Compound & Symmetry & System & Functional & Remark & Result & experiment \\
\hline
CuPt$_6$Fe & P4/mmm & - & DFT (r2SCAN) & - & bulk modulus 247 GPa & - \\
AlGaInSb$_3$ & Cm & -1.5% [001] uniaxial strain & SevenNet-0 (machine-learned potential) & without LO-TO splitting & highest optical phonon frequency at Γ 282 cm⁻¹ & - \\
Sc2NbRu3 & Cmmm & - & DFT (r2SCAN) & - & C44 73.7 GPa; C55 72.4 GPa; C66 126 GPa & - \\
GaZnLuO$_4$ & R3m & - & Boltzmann equation in the hybrid HSE06 & - & κ$_C$/(κ$_P$ + κ$_C$) at 300 K (phonon BTE, HSE06) 2.76 %; κ$_L$,max/κ$_L$,min at 300 K (HSE06, BTE) 1.12; lattice thermal conductivity along the least conductive direction at 300 K (BTE, HSE06) 10.43 W/m-K; mean relative phonon linewidth at 300 K (BTE, HSE06) 4.07 %; mean phonon thermal conductivity at 300 K from Boltzmann transport with the HSE06 hybrid functional 10.84 W/m-K; κ$_l$,avg (HSE06, T = 300 K, grain size 20 nm) 3.01 W/m-K & - \\
AlIn$_2$Hf$_9$ & P4/mmm & neutral In vacancy, relative to the pure elements, supercell of 24 atoms & PET-OMAD-S (machine-learned potential) & - & formation enthalpy 3.08 eV & - \\
PtMg$_2$H & I4/mcm & - & DFT (r2SCAN) & - & calculated density 7.15 g/cm^3; decomposition energy (negative if stable) 68 meV per atom; cohesive energy 3.40 eV atom⁻¹; total density of states (TDOS) at E$_F$ 0.23 per eV per atom & - \\
glassy Si$_{23.1}$P$_{4.9}$Zr$_{4.6}$O$_{67.5}$ & - & - & r2SCAN+rVV10 & a learned potential made the glass; this method failed its lab check; its conductivities tend to be low & κ$_{AF}$(600 K) 0.964 W/m-K & - \\
TlK$_2$Rb$_3$F$_6$ & C2/m & - & r2SCAN + spin-orbit coupling & - & spin-orbit-induced spin splitting in the valence band 0.00 meV; spin-splitting parameter α of the valence band 0.00 eV Å; spin splitting of the conduction band 0.00 meV; spin-splitting parameter α of the conduction band 0.00 eV Å & - \\
Ga$_2$Cu$_4$Sc & R-3m & - & DFT (r2SCAN) & - & width of the hyperbolic frequency range 0.00 eV; interband ε$_2$ averaged over 800–2500 nm 49 & - \\
Mn2CoB2 & Cmmm & (131) surface & DFT (r2SCAN) & - & electron work function 4.22 eV & - \\
Au$_2$KSbSe$_4$ & I-42m & - & DFT-PBEsol & - & calculated density 6.827 g/cm^3; mean nearest-neighbour distance 2.690 Å; cell length a 7.138 Å; c lattice constant 8.312 Å; average Au-site bond length (4 nearest neighbors) 2.591 Å & - \\
HgBeTe2 & I-42d & - & r2SCAN and r2SCAN+rVV10 & - & largest linear electro-optic coefficient 9.39 pm/V; largest EO figure of merit n³r 288 pm/V; largest electro-optic n³r normalised to the permittivity along the field 19.2 pm/V & - \\
Pd$_4$Zr$_2$HfAs$_4$ & Pm & - & HSE06 + spin-orbit coupling & - & electrical conductivity per relaxation time σ/τ of the undoped material at 300 K 24 ×10¹⁸ per Ω m s; electrical conductivity per relaxation time σ/τ of the undoped material at 600 K 25 ×10¹⁸ per Ω m s; electrical conductivity per relaxation time σ/τ of the undoped material at 900 K 28 ×10¹⁸ per Ω m s & - \\
SrLa2Pd9 & R-3m & - & DFT (r2SCAN) & - & formation energy -0.69 eV atom⁻¹ & - \\
Ca2Au5Zn5 & Pmmm & - & DFT (r2SCAN) & - & absorption cross section per unit volume of a small sphere in water from 400 to 700 nm 31 μm²/μm³; absorption cross section per unit volume of a small sphere in water from 700 to 1350 nm 2.7 μm²/μm³ & - \\
HgSbAs & R3m & - & rev-vdW-DF2 & - & near-Fermi-level density of states (DOS, window half-width ≈ 0.2 eV) 0.231 states/eV per atom; average v$_F$ 6.345 10⁵ m/s & - \\
KNa$_2$O$_2$H & I4mm & substitutional N on the O site, Wyckoff 2a (0, 0, 0.36), at the chemical potential limit that most favors the defect & r2SCAN with HSE06 band edges & - & formation energy (E$_F$ = E$_g$/2) 2.25 eV & - \\
Th$_2$COTe & Cccm & (100)-oriented surface & r2SCAN+rVV10 & - & surface energy σ 0.88 J m-2 & - \\
CuLiNaPS$_4$ & I-4 & biaxial ε$_∥$ = -1.6%, (001) plane & DFT-PBEsol & - & mean atomic volume 19.1 Å3/atom & - \\
NaCl-type GaN & - & - & PBEsol+D3(BJ) & - & mean atomic volume 9.2 Å3/atom & GaN (P63mc): volume 11.52 Å³/atom (diffraction) \\
NiSr$_2$TeO$_6$ & I4/m & - & r2SCAN+U & - & magnetic moment per atom 0.00 μB per atom & - \\
Ta$_3$TiB$_4$ & Pmm2 & -2.4% [001] uniaxial strain & PET-OMat-S (machine-learned potential) & - & mean atomic volume 11.0 Å3/atom & - \\
Ag$_{10}$Pd$_2$Ca & Fmmm & - & DFT (r2SCAN) & - & absolute value of eQV_zz/h at the palladium nucleus 78.0 MHz; highest Pd NQR frequency 21.5 MHz & - \\
Pt$_5$Pd$_2$Mg & I4/mmm & - & DFT (r2SCAN) & - & bulk modulus 216 GPa & - \\